DFT results

We ran r²SCAN on MnPt$_{6}$Ti$_{5}$ [Immm, no. 71] and found that its volume is 15.2 Å³/atom.

When electrons in BaCdPF [P4/nmm] is calculated with r2SCAN + SOC, the Seebeck coefficient at 300 K (doping 1e+18 per cm³) is -374 μV/K, the Seebeck coefficient at 300 K (doping 1e+19 per cm³) is -187 μV/K and the Seebeck coefficient at 300 K (doping 1e+20 per cm³) is -59 μV/K.

We ran r²SCAN on a (100) slab of MoNb$_{5}$Sn$_{2}$ [P$\bar{4}$m2, no. 115] (half a plane of NbMoSn termination above Nb) and found that its tensile surface stress averaged over directions is 1.8 N/m.

When H$_{6}$MnO$_{6}$Sr$_{2}$ [P2$_{1}$/c, no. 14] is calculated with r2SCAN+U, the electron density of states mass is 0.43 m_e, the effective density of conduction states at 300 K is 7.2e+18 per cm³, the distance to the next conduction band of its spin is 1.60 eV, the hole mass is 23 m_e, the hole density of states mass is 12 m_e and the effective density of valence states at 300 K is 1e+21 per cm³.

When Cl$_{4}$Pb [C2/c, no. 15] is calculated with rVV10, the lowest optical phonon at the zone centre (negative if imaginary) is 30.49 cm⁻¹.

We ran r2SCAN+rVV10 on a (010) slab of AgInSeTe [Cc, no. 9] and found that its surface energy is 0.40 J/m2.

When Gd3AlCrS7 [P1] is calculated with r2SCAN shifted to the HSE06 gap, the calculated onset above band gap is 0.10 eV, the onset of direct absorption at 10 per μm is 2.38 eV, the direct absorption at 589 nm is 1.0 per μm and the efficiency of an ideal solar cell 0.5 μm thick by direct absorption is 21.5 %.

We ran r²SCAN on Al$_{2}$Ge$_{2}$Mg [P$\bar{3}$m1, no. 164] and found that its shear modulus is 38.2 GPa, its Young's modulus is 96.3 GPa, its Poisson ratio is 0.26, its density is 3.78 g/cm³, its hydrostatic bulk modulus is 65.7 GPa and its universal anisotropy index is 0.48.

When C10H22N4O10 [C2] is calculated with r2SCAN+rVV10, the elastic constant (C11) is 59.8 GPa, the elastic constant (C12) is 21.1 GPa, the elastic constant (C13) is 28.3 GPa, the elastic constant (C22) is 42.7 GPa, the elastic constant (C23) is 17.1 GPa and the elastic constant (C33) is 47.1 GPa.

We ran r²SCAN on PbY$_{2}$ [P4/nmm, no. 129] and found that its volume is 29.8 Å³/atom.

When Al-site Na in alpha-Al$_{2}$O$_{3}$ (under the most favorable growth conditions for the defect) is calculated with r2SCAN with HSE06 band edges (remark: further charges may be stable), the formation energy with Fermi level in mid gap is 0.52 eV.

We ran r2SCAN+rVV10 shifted to the HSE06 gap on MgMoO4 [C2/c] and found that its refractive index at 589 nm (along b) is 2.05, its refractive index at 589 nm (at 51° from c) is 2.14 and its refractive index at 589 nm (at 11° from a) is 2.30. Experiment gives MgMoO4 (C2/m) a refractive index of 1.83 (powder, at 589 nm, middle principal value, grain immersion in white light).

We ran r²SCAN on ordered Ga$_{0.25}$Al$_{0.75}$N [Pmn2$_{1}$, no. 31] and found that its rms displacement along one axis at 0 K (Ga) is 0.035 Å, its rms displacement along one axis at 0 K (Al) is 0.042 Å and its rms displacement along one axis at 0 K (N) is 0.048 Å.

We ran r²SCAN on O$_{4}$SiSr$_{2}$ [Fddd, no. 70] (T = 600 K) and found that its frequency below which heat is carried (50%) is 62 cm-1 and its frequency below which heat is carried (90%) is 167 cm-1.

When Ga$_{2}$LaNiRh [I$\bar{4}$m2, no. 119] is calculated with HSE, the calculated band gap is 0.00 eV.

When GaOPSe$_{3}$ [P1, no. 1] is calculated with HSE, the electronic permittivity is 5.03, the refractive index is 2.24, the birefringence is 0.315, the reflectance below the gap is 0.147 and the electronic polarisability is 20.0 Å³ per formula unit.

When Al$_{3}$MnTi$_{4}$ [P4/mmm, no. 123] is calculated with r²SCAN, the field gradient Vzz (Mn) is 4.65 ×10²¹ V/m², the field gradient's asymmetry (Mn) is 0.00, the quadrupole coupling size (Mn) is 37.1 MHz and the highest NQR line (Mn) is 11.1 MHz.

We ran r²SCAN on In$_{2}$La [Fd$\bar{3}$m, no. 227] and found that its interband ε2 (3 eV) is 22 and its interband ε2 (5 eV) is 6.0.

When AuCaSb [P6$_{3}$mc, no. 186] is calculated with r2SCAN + SOC (remark: The undoped crystal's own electrons and holes change the coefficient by 10 μV/K or more up to 10²⁰ per cm³ at 300 K, up to 10²⁰ at 600 K and up to 10²⁰ at 900 K, and the second set's often at heavier doping and lower temperature too. Those values, of which some even have their sign reversed, hang on the overlap, and on giving electrons and holes the same relaxation time. r2SCAN can close a real gap), the undoped conductivity over relaxation time (a, 300 K) is 23 ×10¹⁸ per Ω m s, the undoped conductivity over relaxation time (a, 600 K) is 28 ×10¹⁸ per Ω m s, the undoped conductivity over relaxation time (a, 900 K) is 33 ×10¹⁸ per Ω m s, the undoped conductivity over relaxation time (c, 300 K) is 2.6 ×10¹⁸ per Ω m s, the undoped conductivity over relaxation time (c, 600 K) is 3.2 ×10¹⁸ per Ω m s and the undoped conductivity over relaxation time (c, 900 K) is 4.5 ×10¹⁸ per Ω m s.

We ran r²SCAN on GaTi4S8 [F-43m] and found that its states at the Fermi level is 0.20 per eV per atom.

We ran r²SCAN on SSc$_{3}$Se$_{2}$ [Cmcm, no. 63] and found that its volume is 19.8 Å³/atom.

When BiI$_{2}$LuO$_{2}$ [P4mm, no. 99] is calculated with r2SCAN+D3(BJ), the volume is 23.6 Å³/atom.

When In$_{2}$PdSr$_{3}$ [Pnma, no. 62] is calculated with r²SCAN, the states at the Fermi level per eV per atom of its element (Sr 4d) is 0.52, the states at the Fermi level per eV per atom of its element (Pd 4d) is 0.22, the states at the Fermi level per eV per atom of its element (In 5s) is 0.024 and the states at the Fermi level per eV per atom of its element (In 5p) is 1.20.

When Hf3MnCu3Be2 [P-62m] is calculated with GGA-PBEsol, the net magnetic moment is 0.00 μB/atom.

When Ce$_{2}$N$_{3}$Re [Immm, no. 71] is calculated with r²SCAN, the volume is 14.1 Å³/atom.

When NbO$_{4}$Sm [C2/c, no. 15] is calculated with r²SCAN, the bulk modulus is 140 GPa.

When Cu vacancy in Cu2ZnSiSe2S2 [C2] is calculated with r2SCAN with HSE06 band edges, the transition level above valence band (0/-1) is 0.11 eV and the transition level below conduction band (0/-1) is 1.95 eV.

We ran r2SCAN+rVV10 on AgNO$_{2}$ [Imm2, no. 44] and found that its volume is 12.8 Å³/atom. In the lab, it shows a volume of 14.10 Å³/atom (diffraction).

We ran r2SCAN+U on FeMg$_{7}$O$_{16}$Si$_{4}$ [P$\bar{1}$, no. 2] and found that its shear modulus is 79.7 GPa, its Young's modulus is 199 GPa, its Poisson ratio is 0.25, its density is 3.38 g/cm³, its hydrostatic bulk modulus is 130 GPa and its universal anisotropy index is 0.21.

When orthorhombic InO$_{4}$V ((001)-plane biaxial strain: +3%) is calculated with HSE06+BSE, the binding energy of the lowest direct exciton is 1.200 eV, the energy of the lowest bright exciton is 3.848 eV and the refractive index at 589 nm with excitons is 2.072.

When AgIn$_{3}$Sr$_{2}$Zn$_{4}$ [P$\bar{4}$m2, no. 115] is calculated with r²SCAN, the interband ε2 (3 eV) is 10 and the interband ε2 (5 eV) is 4.4.

When O-site N neighboring La-site Ge in A-type La$_{2}$O$_{3}$ is calculated with PBE0 (remark: the host may rearrange around Ge_La–N_O(-2); some electrons of Ge_La–N_O(-4) may be the host's own), the transition level above valence band (-2/-4) is 4.99 eV.